DFT results

compound  space group  system  theory  remark  result  measured
Rh<sub>6</sub>In<sub>2</sub>C (rhodium indium carbide)  P4/mmm  -  r2SCAN  -  DOS at the Fermi level 0.90 per eV per atom  -
MgPt<sub>5</sub>Zn<sub>4</sub> intermetallic  P4/mmm  -  r2SCAN  -  absorption cross section per unit volume of a small sphere in water from 400 to 700 nm 20 μm²/μm³; absorption cross section per unit volume of a small sphere in water from 700 to 1350 nm 5.8 μm²/μm³  -
SrHg<sub>2</sub> intermetallic  P6/mmm  -  r2SCAN  -  unscreened free-electron (Drude) plasma energy 4.63 eV; lowest unscreened intraband plasma energy over electric-field directions 4.47 eV; −ε<sub>1</sub>/ε<sub>2</sub> at 633 nm 0.68; solar absorptance at zero transmittance 36 %  -
NaCu₂UCl₈  P1̄  -  r2SCAN+U  -  unsigned on-site spin magnetic moment (Cu, w/ SOC) 0.36 Bohr magnetons; unsigned on-site spin magnetic moment (U, w/ SOC) 1.75 Bohr magnetons  -
Ta4Ru2NiAl9  P4mm  -3% biaxial strain in the (001) plane  PBEsol  -  volume per atom 15 A^3/atom  -
Ta<sub>3</sub>N<sub>5</sub> (tantalum nitride)  Cmcm  -  r2SCAN  -  linear strain along a (%) per 1% increase in volume 0.27; percent change in lattice parameter b per 1% change in volume 0.33; percent c-axis strain at 1% volumetric strain 0.39  -
cubic FeSrO<sub>3</sub>  -  -  HSE06  the magnetic order is undecided  magnetic moment 0.8 Bohr magnetons per atom  saturation moment per atom = 0.7 μB (in a saturating field, 4 K, pulsed-field magnetization along [111])
Ni(111) [Fm-3m] deposited on CuAlS<sub>2</sub>(101) [I-42d]  -  -  r2SCAN+rVV10 with HSE06 band edges  this method failed a lab check: a barrier's change between two metals on one substrate  electron injection barrier 1.70 eV; hole injection barrier 1.44 eV  -
Pd6Au5Sn  Immm  -  r2SCAN  -  worst-axis resistivity scaling figure of merit ρ<sub>0</sub> × λ 16.0 ×10⁻¹⁶ Ω m²  -
Ru<sub>2</sub>O<sub>3</sub>F<sub>3</sub>  R-3  -  r2SCAN  -  average phonon frequency of the Ru atoms 259 cm⁻¹; average phonon frequency of the O atoms 447 cm⁻¹; average phonon frequency of the F atoms 300 cm⁻¹  -
PbSi<sub>5</sub>C<sub>2</sub>  Amm2  -  r2SCAN  -  frequency of the lowest Γ-point optical mode (negative values denote imaginary frequencies) 72.93 cm⁻¹  -
SrCaSe<sub>2</sub> (strontium calcium selenide)  P4/mmm  -  r2SCAN+rVV10  -  Pugh's ratio B/G 1.49; P-wave velocity V<sub>P</sub> 4.74 km/s; shear-wave speed c<sub>s</sub> 2.82 km/s; Debye-averaged speed of sound 3.12 km/s; Debye temperature T<sub>D</sub> 305 K; κ<sub>min</sub> 0.62 W/mK  -
Ga<sub>12</sub>SbAs<sub>2</sub>P<sub>9</sub>  P31m  -  r2SCAN+rVV10  -  magnetic moment 0.0 Bohr magnetons per atom  -
TiTa<sub>2</sub>GeSi<sub>5</sub>  C2  -  PET-OMat-S (machine-learned potential)  -  frequency of the lowest Γ-point optical mode (negative values denote imaginary frequencies) 103.0 cm⁻¹  -
MgScInSe<sub>3</sub> (magnesium scandium indium selenide)  Cmcm  -  r2SCAN+rVV10  -  E_above_hull 120 meV per atom; cohesive energy 4.10 eV atom⁻¹; crystal density 4.66 g/cc  -
Pb<sub>5</sub>Se<sub>4</sub>Te  R-3m  -  HISS+SOC  -  volume per atom 30 A^3/atom  -
Zr3CAs  Cmcm  -  HISS  -  N(E) within ~0.4 eV of E<sub>F</sub> 0.314 states/eV per atom  -
Mg2Zr3NiIr2Al  Amm2  -  r2SCAN  -  lightness in the CIE L*a*b* color space 80; CIE 1976 a* coordinate -1; CIE b* 5; C* 5  -
half-Heusler TiPtSn  F-43m  -  r2SCAN  -  Kurtz–Perry effective second-harmonic generation coefficient d<sub>KP</sub> 39.3 pm/V; largest nonlinear optical coefficient d with fundamental and second harmonic polarised in the same direction 53.8 pm/V; refractive index (RI) 4.268; Miller's ratio 0.008 pm/V  -
Ga<sub>3</sub>AlO<sub>6</sub> (gallium aluminum oxide)  P-1  electrons  HSE06 + SOC  -  thermoelectric power (TEP) at 900 K with doping of 1e+18 per cubic centimetre -486 μV/K; thermoelectric power (TEP) at 900 K with doping of 1e+19 per cubic centimetre -291 μV/K; thermoelectric power (TEP) at 900 K with doping of 1e+20 per cubic centimetre -120 μV/K  -
Ta<sub>5</sub>W<sub>4</sub>Ni intermetallic  P4/mmm  -  PBEsol+DMFT  -  maximum dynamically screened moment of a d shell in the paramagnetic state 0.165 Bohr magnetons; max. d-shell μ<sub>inst</sub> 1.077 Bohr magnetons; ratio of the quasiparticle effective mass to the band mass 1.081  -
Sc<sub>2</sub>Ni<sub>3</sub>P<sub>4</sub> (scandium nickel phosphide)  P-4m2  -  r2SCAN  -  N_3d(E<sub>F</sub>) of Sc in states/(eV·Sc atom) 0.43; N_3d(E<sub>F</sub>) of Ni in states/(eV·Ni atom) 0.34; N_3p(E<sub>F</sub>) of P in states/(eV·P atom) 0.17  -
MgNi3B  Pm-3m  -  r2SCAN  -  crystal density 6.26 g/cc  -
ScFeB<sub>4</sub> (scandium iron boride)  Pbam  -  r2SCAN  -  real relative permittivity (n² − k²) at 633 nm 5.2; imaginary permittivity ε″ at 633 nm 17  -